Computed values

| crystal | space group | system | measured | method | result |
|---|---|---|---|---|---|
| zinc-blende InSb | F-43m | - | linear thermal expansion coefficient 4.9 10⁻⁶/K (zincblende, 300 K), Grüneisen parameter 0.5 (298 K), heat capacity 12.3 cal/(mol K) (298 K, calorimetry), standard entropy 20.95 cal/(mol K) (298 K) | DFT-PBEsol | average linear CTE at 300 K 5.277 ppm/°C; average Grüneisen parameter at 300 K 0.584; heat capacity C_p at 300 K 48.50 J/(mol K); third-law entropy at 298.15 K 88.80 J/(mol K) |
| CdZn(CO3)2 | P-1 | - | - | r²SCAN, harmonic, at constant volume | constant-volume heat capacity at 298 K (r2SCAN, harmonic approximation) 158 J/(mol K) |
| MgRh4Al3 | P4/mmm | - | - | r²SCAN, harmonic | first phonon band gap edge ratio from r2SCAN (upper/lower, 1 when there is no gap) 1.19; r2SCAN zero-point vibrational energy 44.4 meV atom⁻¹; r2SCAN vibrational entropy at 298 K 198.4 J/(mol K) |
| α-Be₁₇Ti₂ | - | - | melting point 1905 K (rhombohedral) | PET-MAD, by thermodynamic integration | uMLIP-predicted melting point 2040 K; heat of fusion by a universal potential 511 kJ/mol; volume change on fusion calculated with a universal interatomic potential 7.0 % |
| NiTiSb | F4̄3m | - | - | DFT-PBEsol | lowest ω_opt(Γ) (< 0 if imaginary) 214.0 cm-1; average linear CTE at 300 K 9.703 ppm/°C; average Grüneisen parameter at 300 K 1.715; heat capacity C_p at 300 K 73.47 J/(mol K); third-law entropy at 298.15 K 97.44 J/(mol K) |
| Cd4Se3S | Cm | - | - | DFT-PBEsol | average linear CTE at 300 K 2.855 ppm/°C; average Grüneisen parameter at 300 K 0.321; heat capacity C_p at 300 K 190.96 J/(mol K); third-law entropy at 298.15 K 333.60 J/(mol K) |
| Ga₃Ti₅H | P6₃/mcm | - | - | a learned potential, quasi-harmonic to first order, at constant pressure, on a structure that the potential relaxed and DFT didn't | constant-pressure heat capacity at 300 K from a machine-learning potential 200.7 J/(mol K) |
| CoMoB₄ | P6̄m2 | - | - | a learned potential, quasi-harmonic to first order, at constant pressure, on a structure that the potential relaxed and DFT didn't | constant-pressure heat capacity at 300 K from a machine-learning potential 99.0 J/(mol K) |
| ScPtZn | Cmcm | - | - | r²SCAN, harmonic, at constant volume | constant-volume heat capacity at 298 K (r2SCAN, harmonic approximation) 71.1 J/(mol K) |
| AlB₂ | P6/mmm | - | standard entropy 34.73 J/(mol K) (298.15 K), heat capacity 43.64 J/(mol K) (AlB2 type) | r²SCAN, harmonic | first phonon band gap edge ratio from r2SCAN (upper/lower, 1 when there is no gap) 1; r2SCAN zero-point vibrational energy 94.6 meV atom⁻¹; r2SCAN vibrational entropy at 298 K 36.0 J/(mol K); constant-volume heat capacity at 298 K (r2SCAN, harmonic approximation) 47.1 J/(mol K) |
| Bi₂CsClF₆ | Imm2 | - | - | r²SCAN+rVV10, harmonic | first phonon band gap edge ratio from r2SCAN (upper/lower, 1 when there is no gap) 1.04; r2SCAN zero-point vibrational energy 35.8 meV atom⁻¹; r2SCAN vibrational entropy at 298 K 346 J/(mol K) |
| Cu₂KSe₂ | I4/mmm | - | - | DFT-PBEsol | lowest ω_opt(Γ) (< 0 if imaginary) 88.20 cm-1; average linear CTE at 300 K 24.62 ppm/°C; average Grüneisen parameter at 300 K 1.423; heat capacity C_p at 300 K 126.15 J/(mol K); third-law entropy at 298.15 K 205.30 J/(mol K) |
| ordered Hf₀.₂₅Zr₀.₇₅C | Pm3̄m | - | - | PET-OMAD-S (machine-learned potential) | average linear CTE at 300 K 4.615 ppm/°C; average Grüneisen parameter at 300 K 1.246; heat capacity C_p at 300 K 38.32 J/(mol K); third-law entropy at 298.15 K 36.26 J/(mol K) |
| CsCl-type ZnY | - | - | - | PBEsol, quasi-harmonic to first order, at constant pressure, with the electrons' part, if any | isobaric heat capacity C_p at 300 K (PBEsol) 50.8 J/(mol K) |
| ZnIr | P6̄m2 | element: Zn | - | PET-OMAD, harmonic (on a structure that the potential relaxed and DFT didn't) | ω_upper/ω_lower of the lowest phonon gap (MLIP, 1 if none) 1.04; ZPE (MLIP) 27.5 meV atom⁻¹; vibrational entropy at 298 K from a machine-learning potential 71.4 J/(mol K); harmonic heat capacity at 298 K by a learned potential 47.6 J/(mol K); Zn-projected average phonon frequency ⟨ω⟩ (ML potential) 172 cm-1; 1D u_rms (Zn, 298 K, ML potential) 0.077 Å |
| GaZn₂Nb | P4₂/mmc | - | - | PBEsol, harmonic | ω_upper/ω_lower for the first phonon band gap (PBEsol, 1 if none) 1; PBEsol zero-point energy 31.7 meV atom⁻¹; vibrational contribution to the entropy at T = 298 K from DFT-PBEsol 126.8 J/(mol K) |
| PtLi | P6̄m2 | - | - | PET-OMAD-S (machine-learned potential) | third-law entropy at 298.15 K 56.26 J/(mol K) |
| NbZrC₂ | R3̄m | - | - | PBEsol, quasi-harmonic to first order, at constant pressure | isobaric heat capacity C_p at 300 K (PBEsol) 75.6 J/(mol K) |
| ordered Cs₀.₇₅Rb₀.₂₅Br | Pm3̄m | - | - | DFT-PBEsol | average linear CTE at 300 K 38.63 ppm/°C; average Grüneisen parameter at 300 K 1.628; heat capacity C_p at 300 K 52.32 J/(mol K); third-law entropy at 298.15 K 115.86 J/(mol K) |
| LiTaOCl4 | C2/m | temperature: 300 | - | self-consistent phonons (a learned potential corrected by r²SCAN+rVV10, on DFT's structure as the potential relaxed it when warm) | SCPH lattice vibrational free energy at 300 K (r2SCAN-corrected machine-learned force field) -8.8 meV atom⁻¹; S_vib (300 K, SCPH, r2SCAN-corrected MLIP) 213.5 J/(mol K); onset temperature of phonon stability (SCPH, ML potential corrected to r²SCAN) 10 K |
| Mg₂SrSb₂ | P3̄m1 | - | - | DFT-PBEsol | lowest ω_opt(Γ) (< 0 if imaginary) 74.69 cm-1; average linear CTE at 300 K 13.80 ppm/°C; in-plane (⊥ c) coefficient of linear thermal expansion at 300 K 11.94 ppm/°C; linear thermal expansion coefficient parallel to the c axis at 300 K 17.51 ppm/°C; average Grüneisen parameter at 300 K 1.265; heat capacity C_p at 300 K 120.75 J/(mol K) |
| Al₂CuNi | P6̄m2 | - | - | DFT-PBEsol | lowest ω_opt(Γ) (< 0 if imaginary) 116.2 cm-1; average linear CTE at 300 K 14.04 ppm/°C; in-plane (⊥ c) coefficient of linear thermal expansion at 300 K 17.21 ppm/°C; linear thermal expansion coefficient parallel to the c axis at 300 K 7.713 ppm/°C; average Grüneisen parameter at 300 K 1.917; heat capacity C_p at 300 K 93.12 J/(mol K) |
| In₂NiTb | Cmcm | - | - | PBEsol, quasi-harmonic to first order, at constant pressure, with the electrons' part, if any | isobaric heat capacity C_p at 300 K (PBEsol) 100.0 J/(mol K) |
| ZnSrAsF | P4/nmm | - | - | PET-OMAD-S (machine-learned potential) | lowest ω_opt(Γ) (< 0 if imaginary) 72.66 cm-1; average linear CTE at 300 K 20.78 ppm/°C; average Grüneisen parameter at 300 K 1.645; heat capacity C_p at 300 K 97.12 J/(mol K); third-law entropy at 298.15 K 139.08 J/(mol K) |
| MoV₃P₄ | P6̄m2 | - | - | PBEsol, harmonic, at constant volume | harmonic lattice specific heat at 298 K computed with the PBEsol functional 164.8 J/(mol K) |
| NbSbO₄F₂ | I2₁2₁2₁ | - | - | PET-OMAD, quasi-harmonic to first order, at constant pressure (on a structure that the potential relaxed and DFT didn't) | constant-pressure heat capacity at 300 K from a machine-learning potential 155.2 J/(mol K) |
| Cu₂BaSe₂ | I4/mmm | - | Cu2BaSe2 (Pnma): Grüneisen parameter 2.03 (295 K, heat capacity with expansion and bulk modulus from synchrotron XRD) | PET-OMAD-S (machine-learned potential) | lowest ω_opt(Γ) (< 0 if imaginary) 57.44 cm-1; average linear CTE at 300 K 29.39 ppm/°C; in-plane (⊥ c) coefficient of linear thermal expansion at 300 K 46.34 ppm/°C; linear thermal expansion coefficient parallel to the c axis at 300 K -4.525 ppm/°C; average Grüneisen parameter at 300 K 2.691; heat capacity C_p at 300 K 130.10 J/(mol K) |
| TiHf₂C₃ | P3̄m1 | - | - | DFT-PBEsol | third-law entropy at 298.15 K 103.20 J/(mol K) |
| AgRbS | P6₃/mmc | - | - | r²SCAN+rVV10, harmonic, at constant volume | constant-volume heat capacity at 298 K (r2SCAN, harmonic approximation) 72.0 J/(mol K) |
| LaBN₂ | R3̄m | - | - | r²SCAN, quasi-harmonic to first order, at constant pressure | heat capacity at constant pressure at 300 K (r2SCAN) 71.2 J/(mol K) |
| rock-salt RbF | - | - | linear thermal expansion coefficient 34 10⁻⁶/K (NaCl structure, 298 K, dilatometer), Grüneisen parameter 1.427 (rock salt, 300 K, pulse ultrasonic), heat capacity 50.5 J/(mol K) (B1, 298.15 K), standard entropy 75 J/(mol K) (cubic, 298 K) | DFT-PBE | average linear CTE at 300 K 38.30 ppm/°C; average Grüneisen parameter at 300 K 1.700; heat capacity C_p at 300 K 51.14 J/(mol K); third-law entropy at 298.15 K 83.28 J/(mol K) |
| Nb2C | P-3m1 | - | Nb2C (phase not stated): heat capacity 14.48 cal/(mol K) (298 K) | PBEsol, quasi-harmonic to first order, at constant pressure | isobaric heat capacity C_p at 300 K (PBEsol) 60.0 J/(mol K) |